Computed values

r2SCAN+rVV10 predicts that WMoS4 in Amm2 has a calculated change in the smallest direct energy gap per unit volumetric strain of 0.11 eV and a bulk modulus −V(∂P/∂V) of 36.9 GPa.
r2SCAN+rVV10 predicts that γ-GaSe in No. 160 has a calculated change in the smallest direct energy gap per unit volumetric strain of 1.63 eV and a bulk modulus −V(∂P/∂V) of 26.1 GPa. When GaSe (P-6m2) is measured, the bulk modulus is 34 GPa (give or take 2, by compression).
DFT-r2SCAN predicts that Y13Gd3O24 in No. 5 has a calculated change in the smallest direct energy gap per unit volumetric strain of -2.87 eV, a logarithmic volume derivative of the magnetic moment of 0.02 and a bulk modulus −V(∂P/∂V) of 147 GPa.
DFT-r2SCAN gives monoclinic NiMg2H4 a calculated change in the smallest direct energy gap per unit volumetric strain of -0.29 eV and a bulk modulus −V(∂P/∂V) of 57.3 GPa.
DFT-r2SCAN predicts that VInO4 in No. 63 has a calculated change in the smallest direct energy gap per unit volumetric strain of 0.05 eV and a bulk modulus −V(∂P/∂V) of 80.8 GPa. Experiment gives VInO4 (Cmcm) a bulk modulus of 69 GPa (powder, synchrotron X-ray diffraction in a diamond-anvil cell).